DFT results

| Formula | Symmetry | System | Method | Remark | Calculated minimum vertical band gap [eV] | expt. |
|---|---|---|---|---|---|---|
| AlN (aluminum nitride) | - | -2.25% [11-20] uniaxial strain, lateral dimensions fixed | GW (G0W0@PBEsol) | - | 6.047 | unstrained AlN (2H, P63mc): band gap 6.2 eV (direct) |
| GaSb (gallium antimonide) | - | under 1 GPa pressure | r²SCAN+SOC | - | 0.303 | GaSb (zincblende, F-43m) at ambient pressure: band gap 0.75 eV (300 K) |
| antifluorite lithium selenide | - | - | GW (G0W0@PBE) | - | 5.127 | - |
| As6Ga5In(010) surface | #8 | t_film = 6.1 Å | PBE0@PBE | - | 1.851 | - |
| zincblende beryllium selenide | - | +2.4% uniaxial strain parallel to [110] | GW (G0W0@PBE) | - | 5.595 | unstrained BeSe (zincblende, F-43m): smallest direct gap 5.5 eV (direct gap at zone centre) |
| Cd5HgSe3Te3(010) surface | #8 | t_film = 6.7 Å | DFT (PBEsol) | - | 1.231 | - |
| antifluorite magnesium germanide | - | - | DFT (PBEsol) | doubtful: the gap is so narrow that the bands may be crossed or inverted | 1.050 | smallest direct gap 1.64 eV (antifluorite, E0 transition at k = 0, tentative assignment, electroreflectance) |
| SrS (strontium sulfide) | #225 | lattice parameters set to BaS values | GW (G0W0@PBE) | - | 4.239 | unstrained SrS (NaCl structure, Fm-3m): smallest direct gap 4.83 eV (2 K, at X) |
| NaN3 (sodium azide) | #166 | initial space group R-3m | HSEsol | - | 5.744 | - |
| GeSi3 | #115 | [110], [001] shear strain component = +4.5% | rev-vdW-DF2 | doubtful: the gap is so narrow that the bands may be crossed or inverted | 0.446 | - |
| α-lead fluoride | #62 | (010) biaxial strain, ε = -1% | HSE06@PBE | - | 5.778 | unstrained PbF2 (Fm-3m): band gap 5.84 eV (298 K, reflectance) |
| rutile GeO2 | P42/mnm | -0.75% biaxial strain in the (001) plane | HSE06@PBE | - | 3.490 | unstrained GeO2 (rutile, P42/mnm): band gap 4.68 eV (10 K, optical absorption) |
| LaYO3 (lanthanum yttrium oxide) | #164 | - | PBE0@PBE | - | 6.477 | - |
| CsHf2LaO6 | #123 | - | HSE06@PBE | - | 5.198 | - |
| InAlN2 | R3m | - | r2SCAN meta-GGA | - | 1.244 | Al0.5In0.5N (alloy, wurtzite, P63mc): optical gap 2.56 eV (film, sputtered on sapphire, degenerate n-type 10^20-10^21 cm-3, Burstein-Moss shifted) |
| LiInO2 | I41/amd | +2% biaxial strain in the (001) plane | HSE06@PBE | - | 3.953 | - |
| antifluorite rubidium sulfide | - | - | GW (G0W0@PBE) | - | 4.088 | - |
| B1 strontium telluride | - | (110) biaxial strain, ε = +2.4% | DFT-LDA | - | 2.472 | unstrained SrTe (Fm-3m): smallest direct gap 3.6 eV (optical spectroscopy) |
| hexagonal WSi2 | P6222 | - | r2SCAN meta-GGA | doubtful: the gap is so narrow that the bands may be crossed or inverted | 0.825 | - |
| MgO (magnesium oxide) | - | under 9 GPa pressure | GW (G0W0@PBE) | - | 7.798 | MgO (rocksalt, Fm-3m) at ambient pressure: band gap 7.77 eV (300 K) |
| CdHgS2 | P-4m2 | - | r2SCAN meta-GGA | - | 0.653 | - |
| HSi3 | - | freestanding sheet, bilayer, 0° twist, H at the hollow site | DFT-LDA | - | 1.286 | - |
| AsGa4P3 | #160 | - | HSE06 hybrid DFT | - | 2.150 | - |
| Al2AsGaP2 | #156 | (10-10) biaxial strain, ε = +1.5% | GW (G0W0@PBE) | - | 1.848 | - |